First-principles data

HSE06 run on ScPdIn2, slab cut parallel to the (001) plane, about 11 Å thick (on the ordered crystal's own axes) finished: E_vac − EF = 3.93 eV
r2SCAN run on V3Al2N (space group #213) finished: interband part of Im ε(ω) at a photon energy of 3 eV = 15, interband part of Im ε(ω) at a photon energy of 5 eV = 11
r2SCAN+rVV10 run on SrLuCuTeSe2 (space group #63) finished: occupation n_5d per Lu atom = 2.0, occupation n_4f per Lu atom = 14, band center ε_4f − E_VBM of occupied Lu states = -5.32 eV, occupation n_3d per Cu atom = 9.8, band center ε_3d − E_VBM of occupied Cu states = -2.36 eV, occupation n_5s per Te atom = 1.7
PBEsol run on Ti3Pt2NiSi3 (space group Cm) (remark: doubtful) finished: effective mass of electrons = 0.53 m0
r2SCAN run on SrMgAg2Zn2 (space group P-3m1) finished: Sr-4d N(EF) per eV per Sr atom = 0.59, Ag-4d N(EF) per eV per Ag atom = 0.030, Zn-3d N(EF) per eV per Zn atom = 0.004
r2SCAN shifted to the HSE06 gap run on Sr7Ca2Al3O12F3 (space group #1) finished: direct absorption onset at α = 1 μm⁻¹ = 6.48 eV, calculated optical absorption onset relative to Eg = 0.46 eV, direct absorption onset at α = 10 μm⁻¹ = 7.18 eV, 589 nm absorption coefficient due to k-conserving transitions = 0.00 per μm, η_max of an ideal 0.5 μm thick solar cell (direct transitions only) = 0.0 %
HSE06 run on RbKCuP (space group P21/m) (remark: doubtful) finished: harmonic average of the effective mass of holes over crystal directions = 2.499 m0
r2SCAN+rVV10 run on BaAgNbS4 (space group #11) finished: effective mass of electrons = 2.80 m0
r2SCAN run on Nb8Ti (space group I4/mmm), -1.2% biaxial strain in the (100) plane finished: DOS within ~0.2 eV of EF = 1.466 states/eV per atom, E_strained − E_unstrained = 3.876 meV per atom, mean in-plane normal stress in the tension-positive convention = -2.949 GPa
r2SCAN with HSE06 band edges run on CaSeO4 (space group I41/a), Na on Ca's site finished: zero-phonon energy for electron capture at a centre of charge 0 = 4.37 eV, Franck–Condon shift for electron capture at charge 0 = 1.37 eV, ⟨ħω⟩ (e⁻ capture, initial q = 0) = 62 meV, lower bound on the HR factor for electron capture at charge 0 = 22.0, classical barrier for nonradiative electron capture in the 0 charge state = 1.64 eV, peak photon energy emitted if electron capture by the 0 charge state is radiative = 3.00 eV
r2SCAN+U run on Ba3MnPu2O9 (space group P321) finished: unsigned on-site spin magnetic moment (Mn, w/ SOC) = 3.99 μB, unsigned on-site spin magnetic moment (Pu, w/ SOC) = 2.80 μB
SCAN+rVV10 run on RbKCaH4 (space group I4mm), neutral K vacancy, 35-atom cell, from the pure elements (remark: doubtful: it includes the strain energy of another functional's geometry) finished: E_f = 3.74 eV
r2SCAN+rVV10 run on NbC2H6SeCl5 (space group Cmc21) finished: dE_g/dP = -70.4 meV/GPa, calculated bandgap volume deformation potential αV = 0.77 eV, calculated derivative of the smallest direct gap with respect to ln V = 0.73 eV, K = 10.9 GPa
PBE0 run on beta-Si3N4, (Ge(Si) + C(N)) complex finished: Eb (energy cost of separating the pair) for (C(N)–Ge(Si))^{+1} from C(N)^{+1} + Ge(Si)^{0} = 0.30 eV, Eb (energy cost of separating the pair) for (C(N)–Ge(Si))^{0} from C(N)^{0} + Ge(Si)^{0} = 0.22 eV, Eb (energy cost of separating the pair) for (C(N)–Ge(Si))^{-1} from C(N)^{-1} + Ge(Si)^{0} = 0.23 eV
rVV10 run on SiH3F (space group #14) finished: enthalpy of formation = -0.79 eV/atom
r2SCAN run on Fe3Al (space group #223) finished: avg. Bader vol. (Fe) = 13.8 Å^3, avg. Bader vol. (Al) = 7.7 Å^3
PBEsol run on Mg2SeS (space group #26) finished: calculated energy band gap = 2.86 eV
r2SCAN+rVV10 run on C20H20Br4I2N4 (space group #2) finished: effective mass of electrons = 2.70 m0
r2SCAN+rVV10 with HSE06 band edges run on 3R-MoSe2 (space group #160), Se(Mo) defect finished: zero-phonon energy for electron capture at a centre of charge 0 = 0.76 eV, Franck–Condon shift for electron capture at charge 0 = 0.02 eV, peak photon energy emitted if electron capture by the 0 charge state is radiative = 0.74 eV, FWHM at 300 K of the luminescence from electron capture by a centre of charge 0 = 0.08 eV
r2SCAN run on Sc2SeS (space group #194) (remark: metallic, and in good metals electrons carry most of the heat) finished: carrier thermal conductivity at 300 K according to the Wiedemann–Franz law = 17 W/(m K), bulk/shear modulus ratio = 1.69, longitudinal sound velocity vL = 6.33 km s⁻¹, transverse elastic wave velocity vt = 3.64 km s⁻¹, average sound velocity = 4.04 km s⁻¹, Debye characteristic temperature = 452 K, minimum lattice thermal conductivity = 1.1 W/(m K)
r2SCAN run on cubic Laves phase CuBe2 finished: abs. cross section per particle volume (small sphere in water, 400–700 nm) = 17 μm²/μm³, abs. cross section per particle volume (small sphere in water, 700–1350 nm) = 6.6 μm²/μm³
PBEsol run on (101)-oriented RbMnP surface (space group #129), 14.5 Å film finished: DOS within ~0.2 eV of EF = 0.677 states/eV per atom, largest on-site spin moment = 2.560 μB
r2SCAN+rVV10 run on TlZnInCl6 (space group #149) finished: size of the Cl NMR quadrupolar coupling CQ = 20.8 MHz, highest Cl NQR frequency = 11.1 MHz
HSE06+SOC run on CuAl2AsSe2 (space group I-4m2), holes finished: thermoelectric power at 300 K and a carrier density of 1e+18 cm⁻³ = 499 uV/K, thermoelectric power at 300 K and a carrier density of 1e+19 cm⁻³ = 311 uV/K, thermoelectric power at 300 K and a carrier density of 1e+20 cm⁻³ = 158 uV/K, thermoelectric power at 300 K and a carrier density of 1e+21 cm⁻³ = 61 uV/K
r2SCAN+rVV10 shifted to the HSE06 gap run on GaRhF6 (space group C2/m) finished: nb(589 nm) = 1.60, principal refractive index at 589 nm (axis inclined 38° to c) = 1.67, real part of the refractive index at 589 nm with the electric field 52° off the a axis = 1.73
r2SCAN+SOC run on GaAlAsP (space group #160), conduction-band electrons finished: maximum power factor per unit relaxation time (PF/τ) for Seebeck magnitudes ≥ 100 μV/K at 300 K = 13 ×10¹⁰ W/(m K² s), maximum power factor per unit relaxation time (PF/τ) for Seebeck magnitudes ≥ 100 μV/K at 600 K = 50 ×10¹⁰ W/(m K² s)
r2SCAN run on NaTaF6 (space group #225) finished: energy offset between the first and second valence bands = 0.00 eV
LDA run on (0001)-oriented Mn3Co surface (space group #194), 5.8 Å film (remark: doubtful: it includes the strain energy of another functional's geometry) finished: E_surf = 5.37 J m⁻²
HSE06+D3 run on γ-CuI finished: incompressibility = 46 GPa [expt.: bulk modulus 36.6 GPa (powder, high-pressure neutron diffraction)]
r2SCAN run on YHfNi2As2 (space group #194) finished: principal EFG component Vzz at the Ni site = -0.59 ×10²¹ V/m², EFG asymmetry parameter η at the Ni site = 0.00, size of the Ni NMR quadrupolar coupling CQ = 2.31 MHz, highest Ni NQR frequency = 1.15 MHz, principal EFG component Vzz at the As site = -1.43 ×10²¹ V/m², EFG asymmetry parameter η at the As site = 0.00
r2SCAN with HSE06 band edges run on 4M-YSeF, Y(i) defect finished: (−1/0) acceptor level above the valence band = 3.01 eV, (−1/0) acceptor level below the conduction band = 0.04 eV, (−2/−1) double acceptor level above the valence band = 3.05 eV, (−2/−1) double acceptor level below the conduction band = 0.00 eV
HLE17 run on La2Ir4Sn3Ge (space group P-4m2) finished: DOS within ~0.4 eV of EF = 0.929 states/eV per atom